Computed values

With DFT-r2SCAN, we obtain for Pt2Zn2Ga [P-3m1] a density of states at the Fermi energy including spin-orbit interaction of 0.41 per eV per atom. Calculations on Ru3RhGa4 [Pmmm] with DFT-r2SCAN yield a plasma frequency of 5.96 eV, a root-mean-square Fermi velocity of 4.87 ×10⁵ m/s, a bulk resistivity × electron mean free path of 8.77 ×10⁻¹⁶ Ω m², a minimum unscreened plasma frequency of 5.10 eV, an ω_p,max of 6.50 eV and a figure of merit ρλ along the optimal transport axis of 6.36 ×10⁻¹⁶ Ω m². With DFT-r2SCAN, we obtain for PrCo2B2 [I4/mmm] (remark: 4f levels left out) a theoretical band gap of 0.0 eV. With DD-r2SCANH+SOC, we obtain for MgLa2SiO6 [I4/m] (ε_biax = +2.4% in the (001) plane) a theoretical direct band gap of 6.080 eV. Calculations on La2Cu2O5 [Pbam] (+1.2% biaxial strain in the (001) plane) with DFT-r2SCAN yield a cell volume per atom of 13 Å³/atom. Experimentally, unstrained La2Cu2O5 (Pbam) has a volume of 12.53 Å³/atom (diffraction). With DFT-r2SCAN, we obtain for the (0001) face of Ca5Ta4O15 [P321] a surface formation energy of 0.8 J m⁻². With DFT-HSE06, we obtain for Ir3InAl2 [P4/mmm] a frequency of the lowest Γ-point optical mode (negative values denote imaginary frequencies) of 71.15 cm⁻¹. Calculations on ScHfIrCu [F-43m] with MACE-MPA-0 (machine-learned potential) yield a frequency of the lowest Γ-point optical mode (negative values denote imaginary frequencies) of 72.95 cm⁻¹. Calculations on Ru5Al6 [Immm] with DFT-r2SCAN yield a bare intraband plasma frequency ħω_p of 4.28 eV, a smallest principal Drude plasma energy ħω_p of 3.66 eV, a first (lowest) plasmon energy of 21.64 eV, a localized surface plasmon resonance quality factor −ε_1/ε_2 at 633 nm of 0.21, an opaque-surface solar absorptance α_sol of 41 % and a luminous transmittance of a 10 nm thick film of 29 %. Calculations on HgV2O6 [Pbca] with r2SCAN+D4 yield a mass per unit volume of 6.32 g/cm³ and an E_hull (compound itself excluded from the hull) of -17 meV/atom. Calculations on LaAl3 [Pm-3m] with DFT-PBEsol yield an e-ph coupling constant of 0.430 and a mean free path l_e of conduction electrons at room temperature of 9.182 nm. Calculations on KNp6O18 [P1] with r2SCAN+U yield a hull distance of 15 meV/atom and a mass per unit volume of 6.44 g/cm³. Calculations on LuWO4Cl [P-1] (at 600 K) with DFT-r2SCAN yield a lattice thermal conductivity along the a axis of 1.4 W/(m K), a b-axis lattice thermal conductivity of 1.6 W/(m K) and a lattice thermal conductivity along the c axis of 1.4 W/(m K). Calculations on Ba2VS3F2 [Pnma] (temp. 600 K) with DFT-r2SCAN yield a κ_L of 1.2 W/(m K), an isotopically pure κ_ph of 1.2 W/(m K), a phonon thermal conductivity κ_ph in grains of size 100 nm of 0.98 W/(m K), a thermal diffusivity due to phonons of 0.69 mm²/s, a heat capacity at constant volume (C_v) of 1.75 MJ/(m³ K) and a heat-capacity-weighted anharmonic phonon linewidth as a percentage of frequency of 5.2. Calculations on BaCaSe2 [P63/mmc] with MACE-MPA-0 (machine-learned potential) (remark: without LO-TO splitting) yield a top zone-centre optical mode of 218 cm⁻¹. Calculations on CdHgSeTe [Pm] (+1.6% [001] uniaxial strain, lateral dimensions fixed) with sX-LDA yield a theoretical direct band gap of 0.263 eV. With DFT-HSE06, we obtain for Mo3Zn3N [Fd-3m] an enthalpy of formation of -0.1 eV per atom. With DFT-r2SCAN, we obtain for AcTc2O8Br [C2/m] a hole eff. mass (a direction) of 12 m_0 and an effective hole mass parallel to b of 29 m_0. With linear response in r2SCAN, we obtain for Sc2Os3Al [P63/mmc] a total EPC strength of 1.04. Calculations on Ba3MgO [Pm-3m] (ε_biax = +2% in the (001) plane) with SOGGA yield a cell volume per atom of 33 Å³/atom. With r2SCAN+rVV10, we obtain for C15H19NO2S [P-1] a hull distance of 229 meV/atom, a crystal binding energy relative to isolated atoms of 4.66 eV per atom and a mass per unit volume of 1.35 g/cm³. Calculations on Tl3Pu2TiTe6 [C2/m] with r2SCAN+rVV10 yield a fully spin-polarised energy range at the top of the valence band of 0.10 eV and an absolute difference between majority- and minority-spin CBM energies of 0.78 eV. With DFT-r2SCAN, we obtain for Lu2RuNi3 [R-3m] (ε_biax = -2.4% in the (10-10) plane) a unit-cell edge length c of 12.38 Å, a mass per unit volume of 11.85 g/cm³, a mean NN distance of 2.599 Å, a minimum first-shell coordination distance d_min of Ru of 2.508 Å, a largest Ru–ligand distance in the first coordination shell of 2.518 Å and a strain along the (10-10) plane normal of 2.575 %. Calculations on LiAc2CoO6 [I4/mmm] with r2SCAN+U shifted to the HSE06 gap yield an absorption coefficient at 589 nm from direct transitions of 3.2 per μm and a photovoltaic efficiency limit of a 0.5 μm film from direct optical transitions of 17.6 %.